Formula, Symmetry, Case, Functional, Remark, Highest-frequency Γ mode without LO–TO splitting [1/cm], experiment
Cu2HgSnSeS3, "Cm, No. 8", -, r2SCAN meta-GGA, without LO-TO splitting, 332, -
SnP2O6, "Cc, No. 9", -, r2SCAN meta-GGA, without LO-TO splitting, 1252, -
SrAuCuGe2, "I-4m2, No. 119", -, r2SCAN meta-GGA, without LO-TO splitting, 207, -
InAl2Sn, "Fm-3m, No. 225", -, PET-OMAD-S (machine-learned potential), without LO-TO splitting, 162, -
ordered CdTe0.5S0.5, "P3m1, No. 156", -, r2SCAN+rVV10, without LO-TO splitting, 261, -
Ag2CdGeS2Se2, "Fmm2, No. 42", -, r2SCAN meta-GGA, without LO-TO splitting, 348, -
rock-salt ZrC, Fm-3m, -, r2SCAN meta-GGA, without LO-TO splitting, 405, "zone-centre TO phonon = 13 THz (zone-centre optical mode, TO and LO not distinguished)"
ordered In0.4Al0.6As0.6Sb0.4, "Imm2, No. 44", -, SevenNet-0 (machine-learned potential), without LO-TO splitting, 316, -
ramsdellite TiO2, Pnma, -1.2% biaxial strain in the (100) plane, DFT (PBEsol), without LO-TO splitting, 846, "unstrained TiO2 (rutile, P42/mnm): highest zone-centre phonon = 826 cm⁻¹ (single crystal, B2g mode)"
CdZn4Se4Te, Imm2, at 1.5 GPa, HSE06 hybrid DFT, without LO-TO splitting, 235, -
LuAgSSe, R-3m, -, r2SCAN meta-GGA, without LO-TO splitting, 296, -
Ga2AlB2P5, "R3m, No. 160", -, DFT (PBEsol), without LO-TO splitting, 749, -
t-HfO2, -, under +1.8% shear between [001] and [110], HSE06 hybrid DFT, without LO-TO splitting, 676, unstrained HfO2 (P21/c): highest zone-centre phonon = 773 cm⁻¹ (Raman scattering)
Ba2PtNi3, R-3m, -, MACE-MPA-0 (machine-learned potential), without LO-TO splitting, 143, -
ordered RhCo2Al0.5Ga2.5, "I4/mmm, No. 139", -, DFT (PBEsol), without LO-TO splitting, 346, -
Zn5SeTe4, I-4, -, Stillinger-Weber (force field), without LO-TO splitting, 304, -
Al5C3N, "P6_3mc, No. 186", -, r2SCAN meta-GGA, without LO-TO splitting, 893, "highest zone-centre phonon = 855 cm⁻¹ (powder, Raman backscattering)"
WIr4Al3, "P4/mmm, No. 123", -, DFT (PBEsol), without LO-TO splitting, 433, -
Sr6HfO8, "Fm-3m, No. 225", -, r2SCAN meta-GGA, without LO-TO splitting, 581, -
PtCu2Al, "P4/mmm, No. 123", -, MACE-MPA-0 (machine-learned potential), without LO-TO splitting, 268, -
CSe2, "P4_2/mnm, No. 136", 0.5 GPa, PET-OMAD-S+D3(BJ) (machine-learned potential), without LO-TO splitting, 1281, -
gamma-LiFeO2, -, -, r2SCAN+U, without LO-TO splitting, 534, -
ordered In0.5Al0.5S, "Cm, No. 8", -, r2SCAN+rVV10, without LO-TO splitting, 510, -
LiH3N3C3O3Cl, "R3m, No. 160", -, DFT (PBEsol), without LO-TO splitting, 3041, -
Ba2HgTe2F2, P-4m2, -, PBE0, without LO-TO splitting, 243, -
C10H20N6NiO8S2, P-1, -, MACE-MPA-0+D3(BJ) (machine-learned potential), without LO-TO splitting, 3299, -
WSTe, "R3m, No. 160", biaxially strained by +2% in the (0001) plane, SevenNet-0+D3(BJ) (machine-learned potential), without LO-TO splitting, 335, -
ordered Cd0.5Hg0.25Zn0.25Se, "R3m, No. 160", -, r2SCAN meta-GGA, without LO-TO splitting, 220, -
WTi8, "I4/mmm, No. 139", -, DFT (PBEsol), without LO-TO splitting, 247, -
C34H28N4, "C2/m, No. 12", 6 GPa, HSE06+D3(BJ), without LO-TO splitting, 3324, -
ZrTiRh, P4/nmm, -, PET-OMat-S (machine-learned potential), without LO-TO splitting, 291, -
Y2CrVO8, "F222, No. 22", -, r2SCAN+U, without LO-TO splitting, 910, -